Simulation summary

Calculations on strontium hydride (SrH2) (Fm3̄m, no. 225) with PBEsol yield an average linear CTE at 300 K of 12.22 ppm/K, a macroscopic Grüneisen parameter at 300 K of 0.978, a constant-pressure heat capacity (Cp) at 300 K of 42.36 J/(mol K) and a 298.15 K entropy of 48.06 J/(mol K). In the lab, SrH2 (Pnma) shows a heat capacity of 9.61 cal/(mol K) (298.15 K) and a standard entropy of 50 J/(mol K).
Calculations on ordered RuAl₀.₅Ga₀.₅ (P4/mmm, no. 123) with PET-OMAD-S (machine-learned potential) yield an average linear CTE at 300 K of 9.444 ppm/K, a macroscopic Grüneisen parameter at 300 K of 2.046, a constant-pressure heat capacity (Cp) at 300 K of 46.50 J/(mol K) and a 298.15 K entropy of 57.18 J/(mol K).
With PBEsol, we obtain for calcium molybdate (CaMoO4) (I4₁/amd, no. 141) an average linear CTE at 300 K of 7.933 ppm/K, a macroscopic Grüneisen parameter at 300 K of 0.863, a constant-pressure heat capacity (Cp) at 300 K of 115.32 J/(mol K) and a 298.15 K entropy of 136.08 J/(mol K). Measurements on CaMoO4 (I41/a) find a Grüneisen parameter of 0.884 (293 K, Hill average from single-crystal elastic constants), a heat capacity of 117.2 J/(mol K) (298 K) and a standard entropy of 29.3 cal/(mol K) (298 K). Measurements on CaMoO4 (scheelite, I41/a) find a linear thermal expansion coefficient of 15.9 10⁻⁶/K (polycrystal, 298 to 1123 K, dilatometry).
Calculations on PdIn (Pm-3m) with PET-OMAD-S (machine-learned potential) yield an average linear CTE at 300 K of 18.28 ppm/K, a macroscopic Grüneisen parameter at 300 K of 2.942, a constant-pressure heat capacity (Cp) at 300 K of 50.98 J/(mol K) and a 298.15 K entropy of 86.62 J/(mol K).
With PBEsol, we obtain for TlYS₂ (C2/m, no. 12) an average linear CTE at 300 K of 17.08 ppm/K, a macroscopic Grüneisen parameter at 300 K of 1.685, a constant-pressure heat capacity (Cp) at 300 K of 96.84 J/(mol K) and a 298.15 K entropy of 155.60 J/(mol K).
With r²SCAN, we obtain for Be₃MgSe₄ (P4̄3m, no. 215) an average linear CTE at 300 K of 7.280 ppm/K, a macroscopic Grüneisen parameter at 300 K of 0.866, a constant-pressure heat capacity (Cp) at 300 K of 168.72 J/(mol K) and a 298.15 K entropy of 195.92 J/(mol K).
With PET-OMAD-S (machine-learned potential), we obtain for ScY₃S₄ (Pm3̄m, no. 221) an average linear CTE at 300 K of 10.57 ppm/K, a macroscopic Grüneisen parameter at 300 K of 1.666, a constant-pressure heat capacity (Cp) at 300 K of 184.48 J/(mol K) and a 298.15 K entropy of 229.36 J/(mol K).
Calculations on Al₂HF₅ (C2, no. 5) with PET-OMAD-S (machine-learned potential) yield an average linear CTE at 300 K of 18.81 ppm/K, a macroscopic Grüneisen parameter at 300 K of 0.681, a constant-pressure heat capacity (Cp) at 300 K of 140.40 J/(mol K) and a 298.15 K entropy of 128.32 J/(mol K).
Calculations on SnAlRu₂ (P4/mmm, no. 123) with PBEsol yield an average linear CTE at 300 K of 9.250 ppm/K, a macroscopic Grüneisen parameter at 300 K of 2.258, a constant-pressure heat capacity (Cp) at 300 K of 95.28 J/(mol K) and a 298.15 K entropy of 117.92 J/(mol K).
Calculations on Be₃MgO₄ (Cm, no. 8) with r²SCAN yield an average linear CTE at 300 K of 5.785 ppm/K, a macroscopic Grüneisen parameter at 300 K of 1.057, a constant-pressure heat capacity (Cp) at 300 K of 119.20 J/(mol K) and a 298.15 K entropy of 78.120 J/(mol K).
Calculations on Al₆As₅N (P31m, no. 157) with PET-OMAD-S (machine-learned potential) yield an average linear CTE at 300 K of 4.619 ppm/K, a macroscopic Grüneisen parameter at 300 K of 0.630, a constant-pressure heat capacity (Cp) at 300 K of 256.7 J/(mol K) and a 298.15 K entropy of 304.9 J/(mol K).
With PBEsol, we obtain for chalcopyrite cadmium silicon arsenide (CdSiAs2) an average linear CTE at 300 K of 4.677 ppm/K, a macroscopic Grüneisen parameter at 300 K of 0.594, a constant-pressure heat capacity (Cp) at 300 K of 91.24 J/(mol K) and a 298.15 K entropy of 135.64 J/(mol K). Experiment gives CdSiAs2 (I-42d) a standard entropy of 150.8 J/(mol K).
Calculations on AlLu (Pm3̄m, no. 221) with PBEsol yield an average linear CTE at 300 K of 13.03 ppm/K, a macroscopic Grüneisen parameter at 300 K of 1.521, a constant-pressure heat capacity (Cp) at 300 K of 48.28 J/(mol K) and a 298.15 K entropy of 72.56 J/(mol K).
Calculations on Ge₃C (Imm2, no. 44) with PBEsol yield an average linear CTE at 300 K of 5.103 ppm/K, a macroscopic Grüneisen parameter at 300 K of 0.760, a constant-pressure heat capacity (Cp) at 300 K of 83.36 J/(mol K) and a 298.15 K entropy of 99.32 J/(mol K).
Calculations on ordered TiPtSi₀.₇₅Ge₀.₂₅ (P4̄3m, no. 215) with r²SCAN yield an average linear CTE at 300 K of 6.436 ppm/K, a macroscopic Grüneisen parameter at 300 K of 1.568, a constant-pressure heat capacity (Cp) at 300 K of 67.80 J/(mol K) and a 298.15 K entropy of 81.00 J/(mol K).
Calculations on CdCa₃F₈ (Pm3̄m, no. 221) with r²SCAN yield an average linear CTE at 300 K of 16.06 ppm/K, a macroscopic Grüneisen parameter at 300 K of 1.720, a constant-pressure heat capacity (Cp) at 300 K of 268.4 J/(mol K) and a 298.15 K entropy of 279.7 J/(mol K).
With PET-OMAD-S (machine-learned potential), we obtain for Pt₆SnZr (Fm3̄m, no. 225) an average linear CTE at 300 K of 9.601 ppm/K, a macroscopic Grüneisen parameter at 300 K of 2.468, a constant-pressure heat capacity (Cp) at 300 K of 197.68 J/(mol K) and a 298.15 K entropy of 323.92 J/(mol K).
With PET-OMAD-S (machine-learned potential), we obtain for hcp magnesium metal (Mg) an average linear CTE at 300 K of 25.62 ppm/K, a macroscopic Grüneisen parameter at 300 K of 1.568, a constant-pressure heat capacity (Cp) at 300 K of 24.34 J/(mol K) and a 298.15 K entropy of 31.41 J/(mol K). Experimentally, it has a linear thermal expansion coefficient of 26 10⁻⁶/K (hcp, 273 to 373 K), a Grüneisen parameter of 1.42, a heat capacity of 24.9 J/(mol K) (293 to 324 K, mean over temperature range) and a standard entropy of 32.69 J/(mol K) (298 K).
With PBEsol, we obtain for rocksalt tin arsenide (SnAs) (Fm3̄m, no. 225) (at a pressure of 4 GPa) an average linear CTE at 300 K of 11.74 ppm/K, a macroscopic Grüneisen parameter at 300 K of 1.787, a constant-pressure heat capacity (Cp) at 300 K of 49.74 J/(mol K) and a 298.15 K entropy of 80.62 J/(mol K).
Calculations on SnInAu (F4̄3m, no. 216) with PBEsol yield an average linear CTE at 300 K of 15.70 ppm/K, a macroscopic Grüneisen parameter at 300 K of 2.059, a constant-pressure heat capacity (Cp) at 300 K of 76.26 J/(mol K), a 298.15 K entropy of 142.71 J/(mol K) and a lowest zone-center optical phonon frequency (negative if imaginary) of 115.4 cm^-1.
With r²SCAN, we obtain for GaCa₃O (Pm3̄m, no. 221) an average linear CTE at 300 K of 14.65 ppm/K, a macroscopic Grüneisen parameter at 300 K of 1.383, a constant-pressure heat capacity (Cp) at 300 K of 119.25 J/(mol K) and a 298.15 K entropy of 161.10 J/(mol K).
Calculations on B1 aluminum nitride (AlN) with r²SCAN yield an average linear CTE at 300 K of 6.420 ppm/K, a macroscopic Grüneisen parameter at 300 K of 1.693, a constant-pressure heat capacity (Cp) at 300 K of 31.64 J/(mol K) and a 298.15 K entropy of 19.662 J/(mol K). When AlN (P63mc) is measured, the heat capacity is 30.4 J/(mol K) (ceramic, 298 K, hot-pressed) and the standard entropy is 20.2 J/(mol K) (298.15 K, evaluated compilation). When AlN (wurtzite, P63mc) is measured, the linear thermal expansion coefficient is 4.3 10⁻⁶/K (ceramic, 298 to 673 K).
With PET-OMAD-S (machine-learned potential), we obtain for AlMg₂B₆ (R3̄m, no. 166) an average linear CTE at 300 K of 7.029 ppm/K, a macroscopic Grüneisen parameter at 300 K of 1.116, a constant-pressure heat capacity (Cp) at 300 K of 143.37 J/(mol K) and a 298.15 K entropy of 101.61 J/(mol K).
With PBEsol, we obtain for SrBa₂Si₆ (R3̄, no. 148) an average linear CTE at 300 K of 10.91 ppm/K, a macroscopic Grüneisen parameter at 300 K of 1.159, a constant-pressure heat capacity (Cp) at 300 K of 207.99 J/(mol K) and a 298.15 K entropy of 275.76 J/(mol K).